First-principles data

r²SCAN run on calcite-type indium orthoborate in R-3c, T = 300 K finished: lattice thermal conductivity along the a axis = 17 W m⁻¹ K⁻¹, lattice thermal conductivity along the b axis = 17 W m⁻¹ K⁻¹, phonon thermal conductivity parallel to c = 17 W m⁻¹ K⁻¹
r²SCAN run on LiMn3AsTe3 in R3m finished: formation energy per atom = -0.47 eV per atom
optPBE-vdW run on Ta2CrMn3 in R-3m finished: density of states N(E) averaged over approximately EF ± 0.4 eV = 1.210 states/eV per atom, near-EF spin polarization = 10.80 %, maximum local spin moment = 1.208 μB
HSE run on TlScTiO4 in P4/nmm finished: computed direct band gap = 3.28 eV
r2SCAN with HSE06 band edges run on Cd3BeS4 in I-42m, interstitial Cd, in the growth that favours it most finished: defect formation energy of the +2 charge state for EF at the valence band edge = -0.98 eV
OFR2 run on Mg3SnSTeSe2 in Cm finished: E_onset (α = 10 μm⁻¹) = 1.972 eV, optical reflectivity at a wavelength of 589 nm = 40.63 %, refractive index at 589 nm = 4.292, imaginary refractive index (589 nm) = 0.956, refractive index at 193 nm = 1.900, imaginary refractive index (193 nm) = 2.076
GGA-PBEsol run on ScAgPtZn in F-43m finished: computed E_gap = 0.00 eV
r2SCAN+rVV10 run on Ba2Au2Sb in C2/m finished: average QTAIM atomic volume of Ba = 28.7 Å^3, average QTAIM atomic volume of Au = 34.1 Å^3, average QTAIM atomic volume of Sb = 36.0 Å^3
r²SCAN run on AuSbSe in Pm finished: average QTAIM atomic volume of Au = 23.8 Å^3, average QTAIM atomic volume of Sb = 23.5 Å^3, average QTAIM atomic volume of Se = 24.6 Å^3
PET-OMat-S (machine-learned potential) run on CuAgMgSiSe2Te2 in C2 finished: modulus of rigidity (Hill average) = 18.00 GPa, Young's modulus (Voigt–Reuss–Hill average) = 47.92 GPa, νH = 0.331, polycrystalline longitudinal elastic wave velocity vl = 3.812 km s⁻¹, speed of sound (shear waves, polycrystal) = 1.915 km s⁻¹, elastic Debye temperature θD = 213.3 K
r²SCAN run on ZrSiO4 in Pmn21 finished: volume = 10.9 Å³/atom [experiment: ZrSiO4 (I41/amd): volume 10.90 Å³/atom (diffraction)]
HSE run on PbCo2Cl6 in C2/m finished: computed E_gap = 3.90 eV